DFT results

compound; symmetry; system; method; remark; result; observed
strontium tin selenide (Sr₂SnSe₅); P2₁2₁2; -; optB86b-vdW; -; "lattice constant a 12.134 angstrom; cell length b 16.524 angstrom; lattice constant c 8.582 angstrom"; a = 12.057, b = 16.583, c = 8.639 Å (293 K, diffraction, on the paper's own axes)
manganese scandium chloride (MnScCl₆); C2; -; r2SCAN+U+rVV10; -; "hole effective mass along a direction 11° from [101] 1.2 m0; hole eff. mass (b direction) 2.5 m0; hole effective mass along a direction 11° from [101̄] 24 m0"; -
Ba2La2Si4O13; P-1; -; DFT (r2SCAN); -; "elastic stiffness constant C45 0.6 GPa; elastic stiffness constant C46 -0.5 GPa; elastic stiffness constant C56 5.7 GPa"; -
calcium platinum tin oxide (Ca₂PtSnO₆); P2₁/c; interstitial O; r2SCAN with HSE06 band edges; further charges may be stable; "number of unpaired spins in charge state 0 0.00; number of unpaired spins in charge state -1 1"; -
SrNi3Rh4O12; Im-3; -; r2SCAN+U; -; "plasma energy 1.81 eV; Fermi velocity v_F (rms) 1.95 ×10⁵ m/s; product of resistivity and mean free path 31.8 ×10⁻¹⁶ Ω m²; spin polarisation of the current 100 %"; -
LaRhCuZn; R3m; -; DFT (r2SCAN); -; "ratio of absorption cross-section to particle volume for a small sphere suspended in water at wavelengths of 400 to 700 nm 17 μm²/μm³; ratio of absorption cross-section to particle volume for a small sphere suspended in water at wavelengths of 700 to 1350 nm 5.8 μm²/μm³"; -
Ca₃Ag₂Sn intermetallic; P4/mmm; -; DFT (LDA); -; volume per atom 23.8 Å3/atom; -
NbFeGe; Ima2; no spin; r2SCAN+rVV10; -; "crystal density 8.82 g/cm^3; energy of cohesion 5.45 eV/atom; N(E_F) 0.688 per eV per atom"; -
barium gold silicide (Ba₂Au₅Si₂); P4/mmm; -; DFT (r2SCAN); -; "real part of the dielectric function at 633 nm -2.2; imaginary part of the dielectric constant at a wavelength of 633 nm 9.8"; -
barium calcium cobalt oxide (BaCaCo₂O₈); C2; -; DFT (r2SCAN); -; net magnetization 0.17 Bohr magnetons per atom; -
Pb2ZrTiO6; R3m; Ru on Ti's site; hybrid DFT (HSE06); -; "ZPL for capture of a valence-band hole (initial charge state -1) 2.06 eV; relaxation energy for hole capture in charge state -1 0.79 eV; average phonon energy ⟨ħω⟩ for hole trapping at a defect of charge -1 71 meV; crossing-point barrier for nonradiative multiphonon hole capture by the center in charge state -1 0.51 eV; PL peak position for radiative hole capture by the -1 charge state 1.27 eV; emission FWHM at 300 K for hole capture in charge state -1 0.60 eV"; -
CaAlF5; P21/c; -; DFT (r2SCAN); -; electron effective mass m* 0.58 m0; -
MoRu₆Ga₅ intermetallic; Immm; -; DFT (r2SCAN); -; "optical reflectivity R at 450 nm 55 %; optical reflectivity R at 550 nm 53 %; optical reflectivity R at 633 nm 51 %; optical reflectivity R at 650 nm 51 %"; -
GeBrF; Pna21; (010) surface; DFT (r2SCAN); -; VBM depth below vacuum 6.89 eV; -
UCuGa; P63/mmc; -; DFT (r2SCAN); -; (ρλ)_max (worst transport axis) 29.2 ×10⁻¹⁶ Ω m²; -
Mg₂Pd₅Zn₅ intermetallic; C2/m; -; DFT (r2SCAN); -; "plasma energy 5.87 eV; Fermi velocity v_F (rms) 8.44 ×10⁵ m/s; product of resistivity and mean free path 12.8 ×10⁻¹⁶ Ω m²; smallest principal plasma frequency 5.02 eV; max. plasma freq. 6.44 eV; ρλ product along the best axis 10.4 ×10⁻¹⁶ Ω m²"; -
Nb₃Rh on diamond(111); -; -; r2SCAN with HSE06 band edges; this method failed its lab check; "barrier height Φ_Bn 4.05 eV; barrier height Φ_Bp 1.25 eV"; -
TiNb₂Mo₃ intermetallic; Cmmm; +1.5% (010) biaxial strain; BEEF-vdW; -; calculated VBM–CBM gap 0.00 eV; -
tetragonal barium titanium oxide; -; O monovacancy, Wyckoff site 1b, x = 0.5, y = 0.5, z = 0.04, growth conditions minimizing the defect formation energy; r2SCAN with HSE06 band edges; "further charges may be stable; By its imaginary polar vibration the perfect crystal would distort at 0 K, and these numbers are for the undistorted form"; E_form (E_F at midgap) -2.71 eV; -
tantalum ruthenium arsenide (TaRuAs); F4̄3m; H in an interstitial position; DD-RSH-CAM; further charges may be stable; "charge-state transition level (1+/1−) referenced to the VBM 1.10 eV; charge-state transition level (1+/1−) under the CBM 0.01 eV"; -
Ti4Ga5Al; P4/m; -; DFT (r2SCAN); -; "ε_2^inter(3 eV) 16; ε_2^inter(5 eV) 15"; -
Mg₆In₂Al intermetallic; P6̄2m; -; DFT (r2SCAN); -; "ε_2^inter(3 eV) 7.5; ε_2^inter(5 eV) 1.2"; -
Ti₂VIr intermetallic; Ama2; -; DFT (r2SCAN); -; calculated VBM–CBM gap 0.00 eV; -
zirconium rhodium antimonide (ZrRhSb); F4̄3m; -; DFT (r2SCAN); -; mean longitudinal optical phonon energy 30 meV; -